Ag5MgSc6 (Immm) / DFT-r2SCAN / interband imaginary permittivity ε″ at 3 eV: 8.2 / interband imaginary permittivity ε″ at 5 eV: 5.7
AgNi2Sc3 (P4/mmm), on the lattice of Sc3Pd2Ag / DFT-PBEsol / average DOS within approximately ±0.2 eV of the Fermi level: 0.783 states/eV per atom / G_VRH: 34.14 GPa / VRH Young's modulus: 88.51 GPa / elastic tensor component C11: 120.3 GPa / elastic tensor component C12: 49.41 GPa / elastic tensor component C13: 49.46 GPa
CuPd5P (P4/mmm) / SevenNet-l3i5 (machine-learned potential) / G_VRH: 48.96 GPa / VRH Young's modulus: 131.9 GPa / elastic tensor component C11: 207.4 GPa / elastic tensor component C12: 134.1 GPa / elastic tensor component C13: 104.4 GPa / elastic tensor component C33: 199.9 GPa
Ag2Ba (P6/mmm) / DFT (LDA) / modulus of elasticity in shear: 18 GPa / tensile modulus: 48 GPa
GaInCu2Te2Se2 (C2), N_Te center, in the growth that favours it most / r²SCAN+rVV10 with HSE06 band edges / ΔH_f (E_F = E_VBM + E_g/2): 2.11 eV
Ti2NiB3 (Cmcm) / derived from the RPA on formation and cohesion (on r²SCAN's orbitals) / heat released on formation per unit weight in the random phase approximation: 2.674 kJ/g
MgSe (Pmmn) / r²SCAN+rVV10 / mean Bader atomic volume of magnesium: 6.8 Å³ / mean Bader atomic volume of selenium: 48.3 Å³
Pd3Pb (Pm-3m) / RPA@r²SCAN / formation enthalpy: -0.3 eV atom⁻¹; vs observed: formation enthalpy = -118 kJ/mol (by direct synthesis calorimetry)
C4H10N2O4 (P2_12_12_1), at 4 GPa / PET-MAD-S 1.6+D3(BJ) (machine-learned potential) / lowest zone-centre optic mode frequency (negative when imaginary): 49.18 cm-1
Pd8AuGa2 (C2/m) / DFT-r2SCAN / absorptive part ε_2 of the interband dielectric function averaged from 800 to 2500 nm: 43
NbO2F(110) surface (Cc) / DFT-r2SCAN / surface energy γ: 0.8 J/m2
Ba6SrZrB6O18 (R-3), negative charge carriers (e⁻) / r²SCAN+SOC (remark: The electrons are so heavy that they may hop rather than move in bands, which the calculation assumes) / maximum power factor per unit relaxation time (PF/τ) at 300 K: 1.8 ×10¹⁰ W/(m K² s) / maximum power factor per unit relaxation time (PF/τ) at 600 K: 1.4 ×10¹⁰ W/(m K² s) / maximum power factor per unit relaxation time (PF/τ) at 900 K: 1.1 ×10¹⁰ W/(m K² s)